F4SeY2 (space group R-3m, no. 166) / DFT-r2SCAN (remark: without LO-TO splitting) / top optical phonon 417 cm-1
sinoite (N2OSi2) / DFT-HSE06 (remark: without LO-TO splitting) / top optical phonon 1089 cm-1
C10H10Br2N2 (space group P-1, no. 2) / rVV10 (remark: without LO-TO splitting) / top optical phonon 3137 cm-1
vacancy-ordered double perovskite Cl6Cs2Te / r2SCAN+rVV10 (remark: without LO-TO splitting) / top optical phonon 285 cm-1; vs experiment: highest zone-centre phonon = 286 cm⁻¹ (powder, Raman)
O7OsSm3 (space group Cmcm, no. 63) / DFT-r2SCAN (remark: has imaginary modes; without LO-TO splitting) / top optical phonon 822 cm-1
Al4SSe3 (space group Cm, no. 8) / HSE06+D3(BJ) (remark: without LO-TO splitting) / top optical phonon 489 cm-1
AsCa2Rb2Sb (space group P4mm, no. 99) / DFT-PBEsol (remark: without LO-TO splitting) / top optical phonon 208 cm-1
Ge2STe3 (space group Cm, no. 8) / rVV10 (remark: without LO-TO splitting) / top optical phonon 340 cm-1